formula  symmetry  system  expt.  method  remark  result
Ba$_2$YO$_3$F  P4/nmm, tetragonal  -  -  r2SCAN  -  nearest neighbours (Y–O) 2.18 Å; nearest neighbours (Ba–O) 2.50 Å; nearest neighbours (Y–F) 2.53 Å; nearest neighbours (Ba–F) 2.66 Å
Ti-Nb-Mn compound Ti$_3$NbMn$_2$  P4/mmm, tetragonal  -  -  r2SCAN  metallic, and in good metals electrons carry most of the heat  bulk over shear modulus 2.59; longitudinal sound speed 5.39 km/s; transverse sound speed 2.72 km/s; mean sound speed 3.05 km/s; Debye temperature 370 K; minimum lattice thermal conductivity 1.0 W/(m K)
NbZr deposited on a-HfO$_2$  -  -  -  r2SCAN with HSE06 band edges  a learned potential made the glass; doubtful  hole barrier 4.20 eV
Fe-Ti-Sn compound Fe$_2$TiSn  P4/mmm, tetragonal  -  -  r2SCAN  -  states at the Fermi level 0.54 per eV per atom
Ba$_2$BiInS$_5$ (barium bismuth indium sulfide)  Cmc2$_1$, orthorhombic  -  volume = 27.36 Å³/atom (293 K, diffraction)  r2SCAN0  -  volume 28 Å³/atom
Mg3NiO4  Cmmm  neutral O vacancy, O-rich  -  r2SCAN+U  -  formation energy 6.3 eV
Cu$_2$MgSn$_3$S$_8$ (copper magnesium tin sulfide)  R$\bar{3}$m, rhombohedral  -  -  HSE06  -  electronic permittivity 7.43; refractive index 2.73; birefringence 0.143; reflectance below the gap 0.215; electronic polarisability 46.3 Å³ per formula unit
Mg$_{0.75}$Cr$_{0.25}$O  Fm$\bar{3}$m, cubic  random solid solution  -  r2SCAN  The cell didn't keep the structure that is given, since it was strained by 5%, so its values are those of a distorted form  mixing energy 22.9 meV/atom; interaction parameter 0.244 eV per shared site; net spin moment 0.00 μB/atom; density 4.05 g/cm³; volume above Vegard's law 2.1 %
Ca2RhPdZn  Imm2  -  -  r2SCAN  -  states at the Fermi level per eV per atom of its element (Ca 3d) 0.22; states at the Fermi level per eV per atom of its element (Rh 4d) 0.36; states at the Fermi level per eV per atom of its element (Pd 4d) 0.10; states at the Fermi level per eV per atom of its element (Zn 3d) 0.010
sinoite (Si$_2$N$_2$O)  -  H$_{\mathrm{i}}$  -  HSE06  -  transition level above valence band (+1/-1) 3.82 eV; transition level below conduction band (+1/-1) 2.78 eV
Zr$_5$Sb$_3$O  Pnma, orthorhombic  -  -  r2SCAN  -  shear modulus 33.2 GPa; Young's modulus 90.7 GPa
Ba2LaCu3O6  P4/mmm  -  -  r2SCAN  -  Neel temperature 180 K; mean field temperature 332 K; Curie Weiss temperature -308 K; magnon bandwidth 400 meV; fastest magnon speed 120 km/s
La$_3$AgSiSe$_7$  P6$_3$, hexagonal  Mn$_{\mathrm{La}}$  -  r2SCAN with HSE06 band edges  further charges may be stable  zero phonon line (electron capture at charge 0) 1.88 eV; relaxation energy (electron capture at charge 0) 0.32 eV; emission peak if radiative (electron capture at charge 0) 1.56 eV; emission width at 300 K (electron capture at charge 0) 0.31 eV
zircon-type HoPO$_4$  -  -  bulk modulus = 152 GPa (zircon, single crystal, 300 K, high-pressure single-crystal XRD)  vdW-DF3-opt2  -  bulk modulus 155 GPa
Ba2CuHgO4  P4/mmm  -  -  r2SCAN+U  -  quadrupole coupling size (Cu) 30.0 MHz; highest NQR line (Cu) 15.0 MHz
Y4GeBiSe2  Imma  -2% biaxial strain in the (001) plane  -  PET-MAD-S 1.6 (machine-learned potential)  -  volume 26 Å³/atom
Cu6Sn5  C2/c  (11-2) surface  -  r2SCAN  -  surface energy 0.9 J/m2
Li$_6$Ho(BO$_3$)$_3$  P2$_1$/c, monoclinic  V$_{\mathrm{O}}$, site multiplicity 4, Wyckoff letter e, coordinates 0.41 0.55 0.32  -  r2SCAN with HSE06 band edges  -  emission width at 300 K (hole capture at charge 0) 0.97 eV
BaGa$_2$HfO$_6$ (barium gallium hafnium oxide)  R$\bar{3}$, rhombohedral  -  -  r2SCAN  -  elastic Debye temperature 379.6 K
Na$_2$UNp$_2$Se$_6$ (sodium uranium neptunium selenide)  C2/m, monoclinic  -  -  r2SCAN+rVV10  -  nearest neighbours (U–Se) 2.84 Å; nearest neighbours (Np–Se) 2.92 Å; nearest neighbours (Na–Se) 3.01 Å
CeAg2Rb3Cl9  P-3m1  -  -  r2SCAN+rVV10  -  energy above hull 38 meV/atom; cohesive energy 3.55 eV/atom; density 3.49 g/cm³
Sr2Zn3  Immm  -  -  r2SCAN  metallic, and in good metals electrons carry most of the heat  bulk over shear modulus 2.00; longitudinal sound speed 3.38 km/s; transverse sound speed 1.85 km/s; mean sound speed 2.07 km/s; Debye temperature 207 K; minimum lattice thermal conductivity 0.45 W/(m K)
Rh-Cu-Ga compound Rh$_6$CuGa$_5$  Cmmm, orthorhombic  -  -  r2SCAN  -  colour CIELAB (L*) 76; colour CIELAB (a*) 0.00; colour CIELAB (b*) 0.00; colour CIELAB (C*) 0.00
wurtzite GaN  P6$_3$mc, hexagonal  C$_{\mathrm{Ga}}$–S$_{\mathrm{N}}$  -  HSE06  the host may rearrange around C_Ga–S_N(0); shallow levels aren't counted  lowest stable charge 0 e